Simulation summary

We ran SCAN on PtAs2 (Pa-3) and found that its elastic constant C33 is 350 GPa, its elastic constant C44 is 85.0 GPa and its elastic constant C66 is 85.0 GPa.

We ran GGA-PBEsol on Sc3Ni8In (P3m1) and found that its elastic constant C33 is 275.5 GPa, its elastic constant C44 is 49.15 GPa and its Poisson's ratio (Hill average) is 0.323.

When CsMg4SbP2 (P4/mmm) is calculated with GGA-PBEsol, the elastic constant C33 is 39.35 GPa, the elastic constant C44 is 7.51 GPa, the Poisson's ratio (Hill average) is 0.258, the longitudinal speed of sound in a polycrystal is 3.906 km/s, the transverse speed of sound in a polycrystal is 2.232 km/s and the elastic Debye temperature is 245.9 K.

We ran GGA-PBEsol on Ta4Mo3 (I4/mmm) and found that its elastic constant C33 is 379.3 GPa, its elastic constant C44 is 57.16 GPa, its Poisson's ratio (Hill average) is 0.360, its longitudinal speed of sound in a polycrystal is 4.831 km/s, its transverse speed of sound in a polycrystal is 2.260 km/s and its elastic Debye temperature is 297.6 K.

When Sr(NO3)2 (Pa-3) is calculated with BLYP, the elastic constant C33 is 32.4 GPa, the elastic constant C44 is 10.5 GPa and the elastic constant C66 is 10.5 GPa. Experiment gives it a C44 of 14.6 GPa (single crystal, 293 K, ultrasonic).

We ran RPBE on rock-salt RbI (Fm-3m) and found that its elastic constant C33 is 15.1 GPa, its elastic constant C44 is 3.2 GPa and its elastic constant C66 is 3.2 GPa. Experiment gives it a C44 of 2.77 GPa (single crystal, 300 K).

When TmPO4 (I4_1/amd) is calculated with r²SCAN, the elastic constant C33 is 403 GPa, the elastic constant C44 is 87.6 GPa and the elastic constant C66 is 23.3 GPa. In experiments on it, the C44 is 67 GPa (zircon, earlier measurement) and the C66 is 16 GPa (zircon, earlier measurement).

When Mg4PdZn2 (R-3m) is calculated with HSE, the elastic constant C33 is 94.14 GPa, the elastic constant C44 is 17.02 GPa, the Poisson's ratio (Hill average) is 0.340, the longitudinal speed of sound in a polycrystal is 4.253 km/s, the transverse speed of sound in a polycrystal is 2.095 km/s and the elastic Debye temperature is 263.2 K.

We ran HSEsol on BaCaZn2Si2 (P-3m1) and found that its elastic constant C33 is 64.10 GPa, its elastic constant C44 is 42.07 GPa, its Poisson's ratio (Hill average) is 0.185, its longitudinal speed of sound in a polycrystal is 5.084 km/s, its transverse speed of sound in a polycrystal is 3.161 km/s and its elastic Debye temperature is 363.5 K.

When chromatite (CaCrO4) (under an applied pressure of 5 GPa) is calculated with GGA-PBEsol, the elastic constant C33 is 224.0 GPa, the elastic constant C44 is 34.18 GPa, the Poisson's ratio (Hill average) is 0.379, the longitudinal speed of sound in a polycrystal is 6.498 km/s, the transverse speed of sound in a polycrystal is 2.865 km/s and the elastic Debye temperature is 411.6 K.

When MgAg2I4 (I-42m) is calculated with GFN1-xTB (tight binding), the elastic constant C33 is 18.72 GPa, the elastic constant C44 is 8.61 GPa, the highest zone-centre vibration of the computed cell is 259.4 cm⁻¹, the Poisson's ratio (Hill average) is 0.286, the longitudinal speed of sound in a polycrystal is 2.042 km/s and the transverse speed of sound in a polycrystal is 1.118 km/s.